Simulation summary

Rb4PbO4 (P-1)
functional: DFT-r2SCAN
formation energy relative to the convex hull: 0.0 meV/atom
cohesion energy: 3.27 eV/atom
density: 4.83 g/cm^3
heat of formation with spin-orbit effects included: -1.339 eV/atom

Ba3(BO3)As (P63/mmc), holes
functional: HSE06 with spin–orbit coupling
Seebeck coefficient S at T = 900 K and doping concentration 1e+18 cm⁻³: 712 μV/K
Seebeck coefficient S at T = 900 K and doping concentration 1e+19 cm⁻³: 514 μV/K
Seebeck coefficient S at T = 900 K and doping concentration 1e+20 cm⁻³: 314 μV/K
Seebeck coefficient S at T = 900 K and doping concentration 1e+21 cm⁻³: 110 μV/K

Pd-Hf compound Pd3Hf (Pm-3m)
functional: DFT-PBEsol
V/N: 15.4 Å3/atom
expt.: Pd3Hf (P63/mmc): volume = 15.57 Å³/atom (diffraction)

chromium titanium nitride (CrTiN2) (Cm)
functional: DFT-PBEsol
mean density of states in a window of roughly ±0.4 eV centred on E_F: 0.501 states/eV per atom
highest spin magnetic moment among all atomic sites: 1.840 μ_B

rhombohedral BiFeO3 (R3c)
functional: PBEsol+U
electronic part of the relative permittivity (ε_el): 8.37
ε_ion: 36.4
refractive index (RI): 2.89
birefringence: 0.187
normal-incidence reflectance below the band gap: 0.236
electronic part of the polarisability (α_el): 10.5 Å³ per formula unit
expt.: size of the birefringence = 0.34 (at 550 nm, optically negative, 297 K, retardation measured on an oblique cut); BiFeO3 (R3c): refractive index = 3.22 (at 600 nm, 298 K, polycrystalline film, graded-index model, spectroscopic ellipsometry)

Sc2MnAl3 (P63/mmc)
functional: DFT-r2SCAN
spectral width of the hyperbolic regime: 0.00 eV
mean interband ε″ (800–2500 nm): 36

Sc-Co-Pt compound Sc4CoPt3 (Pmmm)
functional: DFT-r2SCAN
density: 9.91 g/cm^3

Bi2AmO4At (P4/mmm)
functional: DFT-r2SCAN
absolute local spin moment on Am including SOC: 5.33 μ_B

barium indium rhodium oxide (Ba3InRhO6) (R-3c)
functional: DFT-r2SCAN
magnitude of e²qQ/h at the In site: 175 MHz
highest ν_NQR(In): 29.1 MHz
EFG tensor eigenvalue V_zz for Rh: 2.98 ×10²¹ V/m²
asymmetry parameter of the electric field gradient at Rh: 0.00
EFG tensor eigenvalue V_zz for O: -6.49 ×10²¹ V/m²
asymmetry parameter of the electric field gradient at O: 0.89

lanthanum tantalum oxynitride (Imma)
functional: DFT-HSE06
calculated E_gap: 1.36 eV
expt.: LaTaON2 (C2/m): band gap = 1.99 eV (powder, diffuse reflectance)

Ag4BiSb (F-43m), neutral Ag vacancy, 24-atom cell, from the pure elements
functional: PET-OMAD-S (machine-learned potential)
defect formation enthalpy ΔH_f: 0.61 eV

potassium manganese gold sulfide (KMnAuS2) (Cmme)
functional: r²SCAN+rVV10
absolute local spin moment on Mn including SOC: 4.04 μ_B